DFT results

LaAuGe (P6₃mc) / r²SCAN (remark: doubtful) / density of states within about 0.2 eV of the Fermi level: 0.195 states/eV per atom
AlB2-type ScB₂ / GGA-PBEsol / density of states within about 0.2 eV of the Fermi level: 0.307 states/eV per atom / mean Fermi velocity: 6.070 10⁵ m/s / Drude plasma energy (mean over directions): 5.686 eV / Drude plasma energy (in the basal plane): 5.818 eV / Drude plasma energy (along c): 5.412 eV / resistivity times mean free path, ρλ (mean over directions): 9.602 10⁻¹⁶ Ω m²
B2 PdCu / GGA-PBEsol (remark: doubtful) / density of states within about 0.2 eV of the Fermi level: 0.682 states/eV per atom
SmCa (P4/mmm) / GGA-PBEsol / density of states within about 0.2 eV of the Fermi level: 5.206 states/eV per atom / mean Fermi velocity: 0.801 10⁵ m/s / spin polarisation near the Fermi level: 82.47 % / largest spin moment on one atom: 5.695 μB
TiNb₂N₃ (P6̄m2) / GGA-PBEsol / density of states within about 0.2 eV of the Fermi level: 0.396 states/eV per atom / shear modulus (Hill average): 200.5 GPa / Young's modulus (Hill average): 496.1 GPa / elastic constant C11: 575.5 GPa / elastic constant C12: 194.0 GPa / elastic constant C13: 126.3 GPa
face-centered tetragonal In / GGA-PBEsol / density of states within about 0.2 eV of the Fermi level: 0.448 states/eV per atom / mean Fermi velocity: 15.11 10⁵ m/s / Drude plasma energy (mean over directions): 10.73 eV / Drude plasma energy (in the basal plane): 10.92 eV / Drude plasma energy (along c): 10.34 eV / resistivity times mean free path, ρλ (mean over directions): 6.933 10⁻¹⁶ Ω m² [observed: plasma energy = 10.9 eV (unrestricted Drude plus two-Lorentz fit)]
B1 ZrN, pressurized to 5 GPa / r²SCAN / density of states within about 0.2 eV of the Fermi level: 0.317 states/eV per atom / mean Fermi velocity: 10.64 10⁵ m/s / Drude plasma energy (mean over directions): 9.039 eV / resistivity times mean free path, ρλ (mean over directions): 6.591 10⁻¹⁶ Ω m² [observed: ZrN (Fm-3m): plasma energy = 8.07 eV (film, 295 K, Drude-Lorentz fit to published optical spectra)]
MoReS₂Se₂ (Cm), +1.6% biaxial strain parallel to (100) / PBE+D3(BJ) / density of states within about 0.2 eV of the Fermi level: 0.469 states/eV per atom / energy relative to the unstrained cell: 4.978 meV/atom / mean in-plane stress, positive in tension: 2.620 GPa
HfTa₂C₃ (P3̄m1) / GGA-PBEsol / density of states within about 0.2 eV of the Fermi level: 0.267 states/eV per atom / shear modulus (Hill average): 226.5 GPa / Young's modulus (Hill average): 547.1 GPa / elastic constant C11: 599.7 GPa / elastic constant C12: 147.6 GPa / elastic constant C13: 187.8 GPa
GeSb₂Se₄, ultrathin sheet, bilayer, parallel stacking, Se above subsurface Se / rev-vdW-DF2 / density of states within about 0.2 eV of the Fermi level: 0.119 states/eV per atom
WMoCuAl₅ (P4/mmm) / GGA-PBE / density of states within about 0.2 eV of the Fermi level: 0.123 states/eV per atom
α-Sc / GGA-PBE / density of states within about 0.2 eV of the Fermi level: 1.995 states/eV per atom / mean Fermi velocity: 2.334 10⁵ m/s / shear modulus (Hill average): 30.24 GPa / Young's modulus (Hill average): 76.77 GPa / elastic constant C11: 99.56 GPa / elastic constant C12: 39.66 GPa [observed: shear modulus = 29.4 GPa (α, hcp, 300 K), Young's modulus = 74.4 GPa (CRC handbook value), C11 = 98.6 GPa (single crystal, 300 K), C12 = 45.7 GPa (hcp, single crystal, 298 K)]
δ-TiH2 (Fm-3m), -4.5% biaxial strain in the (001) plane, other dimensions held / DFT-LDA / density of states within about 0.2 eV of the Fermi level: 0.442 states/eV per atom / mean Fermi velocity: 2.178 10⁵ m/s / Drude plasma energy (mean over directions): 3.285 eV / Drude plasma energy (in the basal plane): 3.351 eV / Drude plasma energy (along c): 3.150 eV / resistivity times mean free path, ρλ (mean over directions): 11.78 10⁻¹⁶ Ω m²
PdNiSi₂ (Pmn2₁) / AM05 / density of states within about 0.2 eV of the Fermi level: 0.292 states/eV per atom
AlB2-type MgB2 (P6/mmm), -0.8% uniaxial strain along [0001] / r²SCAN / density of states within about 0.2 eV of the Fermi level: 0.218 states/eV per atom / mean Fermi velocity: 8.770 10⁵ m/s / Drude plasma energy (mean over directions): 7.157 eV / Drude plasma energy (in the basal plane): 7.247 eV / Drude plasma energy (along c): 6.973 eV / resistivity times mean free path, ρλ (mean over directions): 9.204 10⁻¹⁶ Ω m² [observed: MgB2 (P6/mmm): plasma energy = 6.3 eV (roughly, along c, from the spectral weight below 1.7 eV, at room temperature, by ellipsometry and reflectivity, on a single crystal); unstrained MgB2 (P6/mmm): plasma energy = 6.3 eV (in the basal plane, 295 K, ellipsometry and reflectivity)]
L11 PtCu, pressurized to 1.5 GPa / GGA-PBE / density of states within about 0.2 eV of the Fermi level: 0.428 states/eV per atom / mean Fermi velocity: 7.381 10⁵ m/s